Simulation summary

crystal, symmetry, method, birefringence, refractive index, experiment
Cu1 Ga1 Mg2 S4, "I4̄2m, No. 121", "B3LYP, of the electrons alone, at long wavelengths", 0.066, 2.183, -
cubic BaSnO₃, "Pm3̄m, No. 221", "r2SCAN0, of the electrons alone, at long wavelengths", 0.000, 1.962, "refractive index 1.92 (single crystal, at 1800 nm, melt-grown)"
rhombohedral BiFeO₃, -, "HSE06, on the structure from r2SCAN+U, of the electrons alone, at long wavelengths", 0.123, 2.513, "size of the birefringence 0.34 (at 550 nm, optically negative, 297 K, retardation measured on an oblique cut); BiFeO3 (perovskite, R3c): refractive index 3.22 (at 600 nm, polycrystalline film with some voids, graded-index fit, spectroscopic ellipsometry)"
As1 Ga1, -, "HSEsol, of the electrons alone, at long wavelengths", 0.000, 3.292, refractive index 3.4 (infrared)